{"formula": "NaFePO4", "sg": "Cmcm", "xc": "GGA-PBE", "average volume per atom [Å³/atom]": 11.5, "experiment": "NaFePO4 (Pnma): volume = 11.12 Å³/atom (diffraction)"}
{"formula": "(11-20) delta-WN surface", "sg": "No. 187", "case": "t_film = 7.1 Å", "xc": "GGA-PBE", "workfunction [eV]": 4.51, "experiment": "WN (phase not stated): work function = 5 eV"}
{"formula": "ZrHf3O8", "sg": "No. 21", "xc": "GGA-PBE", "static dielectric constant ε0": 14.1}
{"formula": "LiFeP", "sg": "No. 129", "xc": "r²SCAN", "maximum local magnetic moment [μB]": 2.37, "saturation magnetisation μ_0M_s [T]": 0.00, "magnitude of the spin polarisation P at the Fermi energy [%]": 0.0, "E(lowest non-FM order) − E(FM) [meV per magnetic atom]": -168}
{"formula": "CsP5", "sg": "No. 44", "xc": "r2SCAN with independent particles and HSE06's gap, at 589 nm", "birefringence at 589 nm (if below the direct band gap)": 0.715, "sub-direct-gap refractive index n(589 nm)": 2.40}
{"formula": "Co3Fe4AlO12", "sg": "No. 161", "xc": "r2SCAN+U", "net magnetic moment μ [μ_B/atom]": 0.00}
{"formula": "ErNiAl4", "sg": "No. 63", "xc": "r²SCAN", "remark": "4f moments left out", "net magnetic moment μ [μ_B/atom]": 0.00}
{"formula": "HfZr4O10", "sg": "No. 139", "case": "(001) biaxial strain, ε = -1.5%", "xc": "GGA-PBEsol", "relative change in the (001) interplanar spacing [%]": 0.610}
{"formula": "Cu2MgO4", "sg": "No. 88", "xc": "r²SCAN", "ρ [g cm⁻³]": 5.33, "decomposition energy ΔEd (compound minus competing phases) [meV atom⁻¹]": 11, "E_coh [eV/atom]": 4.27}
{"formula": "SrBeSiO4", "sg": "No. 173", "xc": "GGA-PBE", "ρ [g cm⁻³]": 3.62, "decomposition energy ΔEd (compound minus competing phases) [meV atom⁻¹]": 12, "E_coh [eV/atom]": 6.12}
{"formula": "AgMo3", "sg": "No. 123", "xc": "GGA-PBEsol", "heat of formation [eV/atom]": 0.42}
{"formula": "I", "sg": "No. 12", "xc": "r2SCAN+D3", "heat of formation [eV/atom]": 0.02}